Simulation summary

At the r2SCAN+rVV10 level, Sc3SiB5 in No. 155 shows a volume per atom of 11.0 A^3/atom.
According to r2SCAN+rVV10, a random solid solution of In0.378Al0.622As in No. 216 has a volume per atom of 24.6 A^3/atom.
According to r2SCAN, Ca3CoIrO6 in No. 167 has a volume per atom of 11.9 A^3/atom.
According to PBEsol, TiAgPtAl in No. 119 has a volume per atom of 15.4 A^3/atom.
At the r2SCAN level, CoIrSb6 in C2/m shows a volume per atom of 24.3 A^3/atom.
According to LAK, HfRuRhAl in No. 216 has a volume per atom of 15.6 A^3/atom.
According to r2SCAN+rVV10, CoSI in No. 12 has a volume per atom of 21.8 A^3/atom.
At the r2SCAN level, Ba2WPN5 in No. 160 shows a volume per atom of 17.4 A^3/atom.
According to r2SCAN+rVV10, ZrTaV2Se6 in No. 1 has a volume per atom of 21.2 A^3/atom.
According to r2SCAN+U, Cs2UBr2F4 in No. 71 has a volume per atom of 29.9 A^3/atom.
According to r2SCAN, ZrAgAuIn in No. 216 has a volume per atom of 19.3 A^3/atom.
At the SCAN+rVV10 level, TaNi6Zn in No. 187 shows a volume per atom of 11.3 A^3/atom.
According to r2SCAN+U, SrFeP2O7 in P21/c has a volume per atom of 12.9 A^3/atom.
At the r2SCAN+U+rVV10 level, CsKCo2Br6 in C2/c shows a volume per atom of 34.9 A^3/atom.
At the r2SCAN level, CuAu in No. 141 shows a volume per atom of 14.6 A^3/atom. Measurements on CuAu (P4/mmm) find a volume of 14.39 Å³/atom (diffraction).
According to r2SCAN+rVV10, ZnTiNb2O8 in P2 has a volume per atom of 10.9 A^3/atom.
At the r2SCAN+rVV10 level, Ge3Cl2Br4 in No. 164 (+2.4% biaxial strain in the (0001) plane) shows a volume per atom of 28.5 A^3/atom.
At the r2SCAN+rVV10 level, barite-type plumbous sulfate shows a volume per atom of 13.0 A^3/atom.
According to r2SCAN+rVV10, Cd3BeTe4 in No. 121 has a volume per atom of 31.0 A^3/atom.
According to r2SCAN+U, Rb2SrNpO4 in No. 10 has a volume per atom of 18.7 A^3/atom.
At the r2SCAN+rVV10 level, Cs2RuO2Cl4 in I4/mmm shows a volume per atom of 27.5 A^3/atom.
According to rSCAN, B3N2As in No. 156 has a volume per atom of 8.3 A^3/atom.
According to MACE-MPA-0 (machine-learned potential), CoPtCu10 in C2/m (at 3 GPa) has a volume per atom of 12.1 A^3/atom.
According to PBEsol, ScAlN2 in R-3m (at 8 GPa) has a volume per atom of 9.4 A^3/atom.
According to MACE-MPA-0 (machine-learned potential), HfCu3S4 in No. 215 has a volume per atom of 20.9 A^3/atom.
According to r2SCAN+rVV10, C12H26S2 in No. 2 has a volume per atom of 7.9 A^3/atom. Experiment gives it a volume of 8.85 Å³/atom (296 K, diffraction).
At the r2SCAN+rVV10 level, CsCu3S4 in I-42m shows a volume per atom of 21.3 A^3/atom.
According to r2SCAN, trigonal diyttrium dioxide sulfide has a volume per atom of 16.4 A^3/atom.
At the r2SCAN+rVV10 level, ruthenium triiodide in No. 59 shows a volume per atom of 33.1 A^3/atom.
At the r2SCAN+rVV10 level, YSnSe in P4/nmm shows a volume per atom of 25.1 A^3/atom.
At the r2SCAN level, MoP2O6(P2O7) in P212121 shows a volume per atom of 13.1 A^3/atom.
At the r2SCAN level, sulphohalite (Na6(SO4)2ClF) shows a volume per atom of 14.0 A^3/atom. Experiment gives Na6(SO4)2ClF (Fm-3m) a volume of 14.19 Å³/atom (diffraction).